tetragonal Al₃PSb₂ (I-4m2, No. 119) by PBE => directionally averaged hole effective mass (harmonic mean) 0.215 m_e
Ba2EuS7 (C2) by LDA => absorption length at 30.4 nm (TDDFT) 68.4 nm, absorption length at 58.4 nm (TDDFT) 9.9 nm, 30.4 nm reflectivity calculated with time-dependent DFT 0.50 %, 58.4 nm reflectivity calculated with time-dependent DFT 11.1 %, α⁻¹(30.4 nm)/α⁻¹(58.4 nm) 6.9
InGaS2 (R3m), sheet, 1 layer by PBE+D3(BJ) => conduction-band effective mass 0.22 m_e
magnesite (magnesium carbonate) (R-3c, No. 167) by PET-OMAD-S (machine-learned potential) (remark: without LO-TO splitting) => maximum zone-center phonon frequency (no LO-TO splitting) 1434 1/cm [experiment: highest zone-centre phonon = 1446 cm⁻¹ (single crystal, Raman)]
orthorhombic Ba₃AlSb₃ (Cmce, No. 64) by r²SCAN+rVV10 => computed band-gap energy 0.72 eV
TbAl2C2H (R-3m) by r²SCAN (remark: 4f moments left out) => net magnetization 0.00 μB/atom
orthorhombic YScB₄ (Pmmm, No. 47) by PBEsol => DOS near E_F (about ±0.4 eV) 0.321 states/eV per atom, G_H 173.9 GPa, Young's modulus E in the Hill approximation 396.7 GPa, highest Γ-point phonon frequency of the simulation cell 773.6 1/cm, mixing enthalpy with respect to P6/mmm YB₂ and P6/mmm ScB₂ 27.55 meV atom⁻¹, polycrystalline Poisson's ratio ν (Hill average) 0.141
cubic sodium hydroxide (P2₁3, No. 198) by r²SCAN => cell volume per atom 10.1 Å³ per atom [experiment: NaOH (P21/m): volume = 10.98 Å³/atom (diffraction)]
orthorhombic CsKPtP₂ (Cmcm, No. 63) by r²SCAN+rVV10 => mass density 5.15 g/cc, energy above the convex hull of competing phases -12 meV atom⁻¹, cohesive energy 3.67 eV atom⁻¹
rhombohedral WMoC (R3m, No. 160) by WC => DOS near E_F (about ±0.2 eV) 0.497 states/eV per atom, mean Fermi speed 5.744 10⁵ m/s
C15 TiFe₂ by r²SCAN => maximum local magnetic moment 2.49 μ_B, saturation magnetisation μ_0M_s 0.99 T, absolute spin polarisation at the Fermi level 6 % [experiment: TiFe2 (P63/mmc): ordered moment = 1.4 μB (for Fe, the largest, on the 6h site, at 4 K)]
trigonal Hf₂VCN₂ (P3m1, No. 156) by LDA => DOS near E_F (about ±0.2 eV) 0.391 states/eV per atom
tetragonal Ta₂PtAl₅ (P4/mmm, No. 123) by PET-OMAD-S (machine-learned potential) => G_H 70.56 GPa, Young's modulus E in the Hill approximation 182.1 GPa, C11 227.8 GPa, C12 154.9 GPa, C13 80.49 GPa, C33 226.6 GPa
Mg2Ti2C (R-3m) by PBEsol => smallest principal value of the phonon-limited resistivity tensor at 300 K 25.12 uOhm cm, ratio of the largest to the smallest principal resistivity 1.49, phonon-limited electrical resistivity at 77 K from the Ziman formula 3.00 uOhm cm, phonon-limited temperature coefficient of resistivity α (300 K) 0.41 % per K, Drude scattering time τ at 300 K 19.4 fs, PBEsol plasma energy 2.99 eV
orthorhombic ordered MoS₀.₅Se₁.₅ (Pmn2₁, No. 31), 2D slab, 2 layers by r²SCAN+D3(BJ) => cleaving energy 0.46 J m⁻²
tetragonal K₂TlPb (I-42m, No. 121) by r²SCAN+rVV10 => net magnetization 0.00 μB/atom
trigonal Rb₂W₄O₁₃ (P-3, No. 147), no spin by r²SCAN => mass density 6.57 g/cc, cohesive energy 6.07 eV atom⁻¹
cubic K₃AgF₄ (Pm-3m, No. 221) by HSE06 => computed band-gap energy 4.07 eV
trigonal CuZn₃RhO₅ (P3m1, No. 156) by r²SCAN => mass density 6.23 g/cc, energy above the convex hull of competing phases 11 meV atom⁻¹, cohesive energy 4.09 eV atom⁻¹
Hf4CuSi4 (C2/m) by r²SCAN => formation energy per atom -0.79 eV atom⁻¹
orthorhombic RuAsP (Pmn2₁, No. 31) by vdW-DF3-opt2 => formation energy per atom -0.50 eV atom⁻¹
tetragonal Li₄Mg₂AlSi (P-4m2, No. 115) by HSE06 => mass density 1.60 g/cc, energy above the convex hull of competing phases 36 meV atom⁻¹
tetragonal RbBa₂SbS₅ (I4/mcm, No. 140) by r²SCAN => formation energy per atom -1.42 eV atom⁻¹
orthorhombic WGeSi (Fdd2, No. 43) by PET-OMat-S (machine-learned potential) => lowest zone-center optical phonon frequency (negative if imaginary) 119.6 1/cm
orthorhombic Ru₃Al₂B₂ (Cmmm, No. 65) by r²SCAN => cell volume per atom 11.1 Å³ per atom
tetragonal RbZn₄P₃ (P4/mmm, No. 123) by r²SCANh => computed smallest direct gap 1.00 eV, mass density 4.42 g/cc
orthorhombic Sr₂FeO₂(CO₃) (Amm2, No. 38) by r²SCAN+U => computed smallest direct gap 3.22 eV
Tl2NiMnO6 (R3) by r²SCAN+U => maximum local magnetic moment 2.77 μ_B, saturation magnetisation μ_0M_s 0.52 T, lowest energy among non-FM spin configurations, referenced to FM 16 meV per magnetic atom
orthorhombic stannous oxide (Pmn2₁, No. 31), 2D slab, 3 layers by PET-OMat-S+D3(BJ) (machine-learned potential) => cleaving energy 0.42 J m⁻²
tetragonal NiIrP (P4/nmm, No. 129) by r²SCAN => mass density 12.97 g/cc, cohesive energy 5.48 eV atom⁻¹, DOS at the Fermi level 0.086 per eV per atom
monoclinic Fe₂SbTe₃ (Pm, No. 6) by r²SCAN => net magnetization 0.00 μB/atom
tetragonal Ti₂MoAl₅ (P4/mmm, No. 123) by PET-OMAD-S (machine-learned potential) => lowest zone-center optical phonon frequency (negative if imaginary) 139.4 1/cm